First-principles data

When wolframite-type nickel tungsten oxide ((010) in-plane biaxial strain of +2%) is calculated with vdW-DF2, the atomic volume is 11.7 Å^3/atom. As measured, unstrained NiWO4 (P2/c) has a volume of 10.65 Å³/atom (diffraction).
When Al4CuCo2Ru (space group I4/mmm) is calculated with PET-OMat-S (machine-learned potential), the atomic volume is 12.5 Å^3/atom.
We ran r2SCAN meta-GGA on InNbCo2 (space group Fm-3m) and found that its atomic volume is 14.5 Å^3/atom.
When Au5Cu4Pd (space group P4/mmm) is calculated with r2SCAN meta-GGA, the atomic volume is 14.8 Å^3/atom.
When SnSrP (space group P4/nmm) is calculated with optB88-vdW, the atomic volume is 29.5 Å^3/atom.
We ran r2SCAN meta-GGA on GaCd2AgPo4 (space group Pmn2_1) and found that its atomic volume is 36.2 Å^3/atom.
We ran r2SCAN meta-GGA on Ni9V2Mg (space group P4/mmm) and found that its atomic volume is 11.1 Å^3/atom.
When sodium metaphosphate (space group P2_1/c) is calculated with r2SCAN meta-GGA, the atomic volume is 12.1 Å^3/atom. Measurements on it find a volume of 13.00 Å³/atom (diffraction).